First-principles data

| formula | space group | system | method | largest atomic spin magnetic moment [μ_B] | experimental value |
|---|---|---|---|---|---|
| MnVSe3 | P21/m | +2.25% biaxial strain in the (001) plane, other dimensions held | HSE12s | 4.278 | - |
| MnGa2Se4 | I-4 | - | HSE06 hybrid DFT | 4.461 | ordered moment = 4.8 μB (for Mn, neutron powder diffraction at 4.2 and 3 K) |